rock salt RbI; HSE; formation energy from the elements -1.65 eV atom⁻¹ [expt.: formation enthalpy -330 kJ/mol (298 K, thermochemical table)]
YScO$_2$S (space group P4mm); r²SCAN (remark: signs depend on the cell's orientation); electronic term of the EO tensor element r$_{33}$ -3.44 pm/V; electronic term of the EO tensor element r$_{51}$ 1.22 pm/V; electronic term of the EO tensor element r$_{13}$ 1.20 pm/V
RbAlAsH (space group P3m1); optPBE-vdW; m$_e$* 0.17 m₀
Ba$_3$Ge$_2$ (space group P4/mbm); r²SCAN; Bader volume averaged over Ba sites 35.1 Å3; Bader volume averaged over Ge sites 40.0 Å3
VO (space group P$\bar{6}$2m); MN15-L; density of states N(E) averaged over approximately E$_F$ ± 0.2 eV 0.595 states/eV per atom; degree of spin polarisation around E$_F$ 84.69 %; largest local spin magnetic moment μ$_{spin}$ 1.486 Bohr magnetons
BeP2 (space group C2/c); HSE; hole Fermi surface complexity factor (HSE06) 2.0; hole mass m$_h$ along the lowest-mass direction with the HSE06 hybrid functional 0.41 m₀; m$_h$* in the heaviest direction (HSE06) 0.46 m₀; minimum vertical separation between the two highest valence bands near the VBM (HSE06) 0.03 eV; assured hole Fermi surface complexity factor (HSE06) 2.0; assured DOS mass m$_d$* for holes from HSE06 0.67 m₀
Mn2AlHf2N5 (space group R3m); r²SCAN; formation energy from the elements -1.37 eV atom⁻¹
Nb$_3$VS$_{10}$ (space group Pm); r2SCAN+D3(BJ); formation energy from the elements -0.82 eV atom⁻¹
Rh$_6$Ga$_5$Al (space group Immm); r²SCAN; imaginary part of the dielectric constant due to interband transitions at 0.5 eV 11; imaginary part of the dielectric constant due to interband transitions at 0.75 eV 18; imaginary part of the dielectric constant due to interband transitions at 1 eV 20; imaginary part of the dielectric constant due to interband transitions at 1.25 eV 18; imaginary part of the dielectric constant due to interband transitions at 1.5 eV 17; imaginary part of the dielectric constant due to interband transitions at 2 eV 12
ZrCuGeAs (space group P4/nmm); r²SCAN; abs(C$_Q$) for Cu 7.17 MHz; highest ν$_{NQR}$(Cu) 3.58 MHz; electric field gradient V$_{zz}$ at Ge -14.7 ×10²¹ V/m²; EFG asymmetry (Ge) 0.00; abs(C$_Q$) for Ge 69.8 MHz; highest ν$_{NQR}$(Ge) 11.6 MHz
defect chalcopyrite ZnGa$_2$S$_4$; r²SCAN; volume per atom 21.0 Å³/atom
Er$_3$Au$_3$Sb$_4$ (space group I$\bar{4}$3d); r²SCAN; mean phonon frequency ⟨ω⟩ for Er atoms 86 1/cm; mean phonon frequency ⟨ω⟩ for Au atoms 90 1/cm; mean phonon frequency ⟨ω⟩ for Sb atoms 123 1/cm